At the DFT-r2SCAN level, GaAl7 (P4/mmm) shows a decomposition energy (negative if stable) of 27 meV/atom and an electronic DOS g(EF) of 0.34 per eV per atom. At the DFT-r2SCAN level, KNa2CuO2 (I4mm) shows an electronic part of the relative permittivity at the r²SCAN level of 3.16. According to DFT-PBEsol, niningerite (magnesium sulphide) (at 10 GPa) has a cell length a of 5.004 Å, a density of 2.987 g/cm3, a mean nearest-neighbor separation of 2.502 Å, a shortest bond length from Mg to its first coordination sphere of 2.502 Å, a longest center-to-vertex distance in the Mg coordination polyhedron of 2.502 Å and a (V − V0)/V0 of -9.752 %. Experimentally, MgS (Fm-3m) at ambient pressure has a density of 2.66 g/cm³ (calculated from X-ray cell). Experimentally, MgS (cF8, Fm-3m) at ambient pressure has a = 5.19 Å. According to DFT-PBEsol, GaAlP2 (P3m1) (at 4 GPa) (remark: without LO-TO splitting) has a highest Γ-point phonon frequency of 460 cm-1. At the DFT (LDA) level, NaN3 (R-3m) shows a second-order elastic constant C44 of -13.79 GPa. At the r2SCAN+U level, Cs4Co4O9 (#1) shows a density of 4.27 g/cm3. According to DFT-r2SCAN, K2Pt (#225) has a density of 4.22 g/cm3 and a cohesive energy of 2.49 eV per atom. At the DFT-PBE level, Pb3I5Cl (P2/m) shows a density of 3.96 g/cm3, a decomposition energy (negative if stable) of 11 meV/atom and a cohesive energy of 2.62 eV per atom. At the DFT-r2SCAN level, MnAuIn (#216) shows a magnetic moment per atom of 1.37 μ_B/atom. According to DFT-r2SCAN, LiIn2SbO6 (Pmn21) has a ΔHf of -1.87 eV per atom. At the DFT-r2SCAN level, Mg2Rh (#139) shows a density of 4.97 g/cm3, a decomposition energy (negative if stable) of -28 meV/atom, a cohesive energy of 3.38 eV per atom and an electronic DOS g(EF) of 0.30 per eV per atom. At the DFT-r2SCAN level, LiZr3N4 (R-3m) shows a density of 5.61 g/cm3, a cohesive energy of 6.40 eV per atom and an electronic DOS g(EF) of 0.17 per eV per atom. At the r2SCAN+rVV10 level, RhHg2 (#123) shows an average volume per atom of 20.9 Å³/atom. Experimentally, it has a volume of 20.70 Å³/atom (diffraction). According to DFT-PBEsol, Tl2NaRhF6 (Fm-3m) has a softest optical mode frequency at q = 0 (negative if unstable) of 34.52 cm-1. At the DFT-PBEsol level, AlB2-type zirconium diboride shows a ρλ figure of merit for c-axis transport of 24.85 10⁻¹⁶ Ω m². At the DFT-r2SCAN level, LiVO3 (lithium metavanadate) (#161) shows a calculated band gap of 2.72 eV. Experimentally, LiVO3 (C2/c) has a band gap of 3.1 eV (powder, 295 K, diffuse reflectance).